DFT results

DFT (r2SCAN) run on TaTi3N4 in Pm-3m, temp. 600 K (remark: metallic, and in good metals electrons carry most of the heat; by r2SCAN, their part is 31 W/(m K) at 300 K; the lattice part leaves out scattering by electrons, so may be too high) finished: phonon thermal conductivity (κph) = 11 W m⁻¹ K⁻¹, lattice thermal conductivity κ_pure of isotopically pure material = 11 W m⁻¹ K⁻¹, phonon thermal conductivity for a grain size of 100 nm = 6.9 W m⁻¹ K⁻¹, phonon thermal diffusivity = 2.8 mm²/s, CV/V = 3.91 MJ/(m³ K), specific-heat-weighted anharmonic phonon linewidth in percent of frequency = 2.0
DFT (r2SCAN) run on Rh5FeTi4 in P4/mmm finished: magnetisation μ0M = 0.28 T, spin polarisation at the Fermi level = -15 %
DFT (r2SCAN) run on Nb5O7 in Cmmm finished: shear modulus μ = 94 GPa, Young's modulus of elasticity = 247 GPa
r2SCAN+rVV10 run on CuSr2As2 in C2/m finished: optical reflectivity R at 450 nm = 41 %, optical reflectivity R at 550 nm = 41 %, optical reflectivity R at 633 nm = 41 %, optical reflectivity R at 650 nm = 41 %
HSE06+D3 run on Al2Cd2Se3Te2 in P-3m1, +3% (0001) biaxial strain, out-of-plane dimension fixed finished: theoretical E_gap = 1.79 eV
r2SCAN+DMFT at 600 K with a fixed double counting run on C14 Laves phase NbFe2 in P63/mmc, double counting: fixed, bands: r2scan, kelvin: 600 finished: minimum of the magnetic-ion character at the VBM and at the CBM (DMFT, 0 if gapless or if the gap is set by a wide band) = 0.00 %
r2SCAN and r2SCAN+rVV10 run on AlInS3 in Cmc2_1 (remark: signs depend on the cell's orientation) finished: Pockels coefficient r33 = -2.19 pm/V, Pockels coefficient r23 = 0.73 pm/V, Pockels coefficient r51 = 0.45 pm/V, Pockels coefficient r13 = -0.35 pm/V, Pockels coefficient r42 = 0.20 pm/V
DFT (r2SCAN) run on Ir5Y2B2 in R-3m finished: closest Ir–B contact distance = 2.15 Å, distance between nearest iridium atoms = 2.68 Å, closest Y–Ir contact distance = 3.09 Å
DFT-PBEsol run on VB in I41/amd finished: cell volume per atom = 8.8 Å3/atom [expt.: VB (Cmcm): volume = 9.16 Å³/atom (295 K, diffraction)]
optPBE-vdW run on iron trigallide in P4_2/mnm, Co on the Fe site, substitution level 1/8 (remark: doubtful: the moment doesn't fit the electron count, so bands are partly filled on this k-mesh) finished: total spin magnetic moment of the cell = 0.851 μ_B, highest spin magnetic moment among all atomic sites = 0.345 μ_B
hybrid DFT (HSE06) run on CdMg2Rb3Cl9 in P-3m1 finished: theoretical E_gap = 4.79 eV
HSE06 + spin-orbit coupling run on BiPdSbO6 in P312, holes finished: peak τ-scaled power factor σS²/τ at room temperature under the constraint abs(S) ≥ 100 μV K⁻¹ = 7.4 ×10¹⁰ W/(m K² s)